Calculated properties

CrPd₈Pt₂ intermetallic [C2/m]; r2SCAN; Vzz at the Cr nucleus 0.96 ×10²¹ V/m²; Cr quadrupolar coupling constant CQ (absolute value) 3.48 MHz; highest Cr NQR frequency 1.74 MHz
L10 MnIr [P4/mmm]; r2SCAN; real part ε1 of the complex permittivity for 633 nm light 16; absorptive part ε2 of the complex permittivity for 633 nm light 44
o-LiBH₄; revPBE+D3; volume per atom 7.7 Å3/atom
LiCaY₃GeS₄(010) surface [Cm]; r2SCAN; surface energy γ 0.60 J m-2
I41/amd WB(001) on Fm-3m GeTe(100); r2SCAN+rVV10; minimum interfacial distance 2.25 angstrom; interfacial dipole energy 0.22 eV
Zr₄InC₂Sb [P6̄m2]; r2SCAN; NN Zr–C separation 2.31 angstrom; NN Zr–Sb separation 3.03 angstrom; NN Zr–In separation 3.18 angstrom
InSn₄As₅ (indium tin arsenide) [R3m]; r2SCAN+rVV10; electron mass m* in the basal (ab) plane 0.11 m_0; electron effective mass me* along the c direction 0.22 m_0
SbP₂O₆F₂ [P3̄]; r2SCAN+rVV10; pressure derivative of the band gap 1.2 meV/GPa; calculated hydrostatic deformation potential of the gap (dE_g/dlnV) -0.03 eV; calculated change in the smallest direct energy gap per unit volumetric strain -0.05 eV; logarithmic derivative of the magnetic moment with respect to volume 0.08; K 25.6 GPa
R-3m Y2C(0001) on P-31m SrSb2O6(11-20); r2SCAN+rVV10; minimum interfacial distance 2.17 angstrom; interfacial dipole energy -0.21 eV
junction between GaSb and GaAs₀.₀₆₂₅Sb₀.₉₃₇₅, pseudomorphic on InAs(001); HSE06 + SOC; conduction band step from GaSb to GaAs₀.₀₆₂₅Sb₀.₉₃₇₅ -0.0996 eV; valence band step from GaAs₀.₀₆₂₅Sb₀.₉₃₇₅ to GaSb 0.0371 eV; calculated band gap Eg of GaSb 0.610 eV; calculated band gap Eg of GaAs₀.₀₆₂₅Sb₀.₉₃₇₅ 0.548 eV
MgFePt₆ intermetallic [Fm3̄m]; r2SCAN; calculated density 17.47 g/cm³; energy relative to competing phases -6 meV/atom; cohesive energy 5.53 eV atom⁻¹; DOS at EF 0.76 per eV per atom
La₆RuIr₂ intermetallic [P2₁/c]; r2SCAN; 5d orbital population per Ir atom (occupied states) 8.0; normalized first moment of the occupied Ir 5d projected density of states about EF -2.57 eV
LaNiIn₃ intermetallic [I4̄m2]; HSE06; D(E) averaged from about 0.2 eV below to about 0.2 eV above EF 0.454 states/eV per atom
FrRb₂HgF₆ (francium rubidium mercury fluoride) [P2₁/c]; r2SCAN; E_hull 24 meV/atom; calculated density 5.30 g/cm³; formation energy per atom including spin-orbit coupling -2.296 eV atom⁻¹
CaNi4SbAs2 [P4/mmm]; r2SCAN; Vzz at the As nucleus 15.1 ×10²¹ V/m²; EFG asymmetry parameter η at the As site 0.00; As quadrupolar coupling constant CQ (absolute value) 114 MHz; highest As NQR frequency 56.9 MHz
stannite-type Cu₂ZnGeSe₄; HSE06; volume per atom 22.1 Å3/atom; vs experiment: volume = 21.73 Å³/atom (diffraction)